1. Zr3Rh2PdZnIn2 (space group Amm2): r2SCAN E_form -0.71 eV/atom
2. Gd2MgTl (space group Fm-3m, No. 225): r2SCAN E_form -0.32 eV/atom
3. Mn2Co3Al (space group Cmmm, No. 65): PBEsol E_form -0.21 eV/atom
4. TlAuPuSe3 (space group Cmcm, No. 63): r2SCAN+rVV10 E_form -0.96 eV/atom
5. Zn2HfO4 (space group C2/m, No. 12): r2SCAN E_form -2.50 eV/atom
6. cadmium phosphorus triselenide (space group R-3, No. 148): rev-vdW-DF2 E_form -0.29 eV/atom
7. Zr5TiGa2C2 (space group Amm2): r2SCAN+SOC E_form -0.79 eV/atom
8. YNi4In6 (space group P-6m2, No. 187): r2SCAN E_form -0.24 eV/atom
9. CuMgVO4(OH) (space group P212121, No. 19): r2SCAN E_form -2.00 eV/atom
10. BaMgRu2O8 (space group I-4, No. 82): r2SCAN E_form -1.57 eV/atom
11. C14 zirconium dialuminide: vdW-DF-cx E_form -0.55 eV/atom; vs experiment: formation enthalpy -147 kJ/mol (at 298 K, from a review of thermodynamic studies)
12. Hg5S4Te (space group P3m1, No. 156): optB88-vdW (remark: doubtful: it includes the strain energy of another functional's geometry) E_form -0.12 eV/atom
13. Sc4Zr5 (space group I4/mmm): r2SCAN E_form 0.06 eV/atom
14. HfO2 (space group Pbca): r2SCAN E_form -3.76 eV/atom; vs experiment: HfO2 (monoclinic, P21/c): formation enthalpy -1144.7 kJ/mol, or -3.9547 eV/atom (298 K)
15. C16H16NO2Ru (space group P-1, No. 2): r2SCAN+rVV10 E_form -0.13 eV/atom
16. germanium diselenide (space group C2/m, No. 12), NM calculation: r2SCAN+rVV10 E_form -0.28 eV/atom; vs experiment: GeSe2 (P21/c): formation enthalpy -102 kJ/mol, or -0.353 eV per atom (by combustion calorimetry in fluorine)
17. cesium iodate (space group R3m, No. 160): BLYP E_form -0.89 eV/atom; vs experiment: CsIO3 (phase not stated): formation enthalpy -526.3 kJ/mol (298 K)
18. ScCr(BO3)2 (space group R-3): r2SCAN+U E_form -2.95 eV/atom
19. Pt3Se4Te2 (space group P3m1, No. 156): rVV10 E_form -0.34 eV/atom
20. Mg8TiSi3O16 (space group Pm): MACE-MPA-0+D3(BJ) (machine-learned potential) E_form -3.04 eV/atom
21. K2AgRhI6 (space group P-3m1, No. 164): r2SCAN+rVV10 E_form -0.79 eV/atom
22. KAgVBr6 (space group C2, No. 5): r2SCAN+U+rVV10 E_form -0.97 eV/atom
23. Ba6Sb2AsN (space group P21/c): r2SCAN+rVV10 E_form -1.15 eV/atom
24. MoPAs (space group C2/m): r2SCAN+SOC E_form -0.40 eV/atom